[r2SCAN] Cu2MgS2 (P-3m1, No. 164): r2SCAN electronic dielectric constant = 7.47
[PBE] Ti3NbN4 (P4/mmm, No. 123): theoretical energy band gap = 0.0 eV
[HSE06] Ag2GaTe2I (I-4m2, No. 119): theoretical min. direct gap = 0.82 eV, calculated density = 5.68 g/cm^3, formation energy with respect to competing phases = 30 meV atom⁻¹
[rVV10] Hf3TaSe7Te (P3m1), -1.5% uniaxial strain along [0001]: theoretical energy band gap = 0.0 eV
[r2SCAN+U] Sr3CoPdO5 (C222_1, No. 20): net spin moment = 0.0 μ_B/atom
[PBEsol] Li2ZnAl (F-43m, No. 216): intrinsic resistivity at 300 K = 6 μΩ-cm
[a hybrid's calculation of manganese's light (HSE06 ΔSCF on r2SCAN+U's structure, scaled to measurement)] rorisite (calcium fluorochloride) (P4/nmm, No. 129): photon energy of Mn(II) emission = 2.07 eV
[r2SCAN] Au2CdAl2 (P-4m2, No. 115): calculated density = 7.98 g/cm^3, formation energy with respect to competing phases = 232 meV atom⁻¹, cohesive energy per atom = 3.16 eV atom⁻¹, density of states at the Fermi energy = 0.42 per eV per atom
[r2SCAN] ThNiGe (F-43m, No. 216): calculated density = 9.51 g/cm^3, formation energy with respect to competing phases = 56 meV atom⁻¹, cohesive energy per atom = 5.58 eV atom⁻¹
[r2SCAN+U] Cs3NiO2(CO3) (P-1) (remark: the magnetic order is undecided): net spin moment = 0.1 μ_B/atom
[PBE+D3(BJ)] Al2AsSb (P-4m2): wavenumber of the lowest-lying optical phonon at the Brillouin zone centre (negative if imaginary) = 73.46 cm-1
[r2SCAN] ZrZnGa (Cmmm, No. 65): volume = 17 Å3/atom
[r2SCAN+U] ZnCrF6 (R-3): theoretical min. direct gap = 1.09 eV
[PBEsol] KRhO2 (R-3m, No. 166), temperature: 300: phonon thermal conductivity κ_ph in the best heat-conducting direction at room temperature (Boltzmann transport, PBEsol functional) = 44.88 W/mK, phonon thermal conductivity κ_ph in the direction of poorest heat conduction at room temperature calculated with PBEsol = 10.51 W/mK, κ_L,max/κ_L,min (PBEsol, 300 K) = 4.3, κ_l,avg (300 K, isotopically pure, BTE, PBEsol) = 34.22 W/mK, average fractional linewidth Γ/ω at room temperature from the phonon BTE with PBEsol force constants = 0.5 %, thermal-conductivity-weighted median phonon mean free path Λ_50 at room temperature (Boltzmann transport, PBEsol) = 49.3 nm
[r2SCAN] AgCeNSe (P4/nmm, No. 129): calculated density = 7.47 g/cm^3, formation energy with respect to competing phases = 35 meV atom⁻¹, cohesive energy per atom = 4.79 eV atom⁻¹
[r2SCAN] La2MgAs2 (P4/mbm, No. 127): calculated density = 5.74 g/cm^3, formation energy with respect to competing phases = 139 meV atom⁻¹, cohesive energy per atom = 4.39 eV atom⁻¹, density of states at the Fermi energy = 0.13 per eV per atom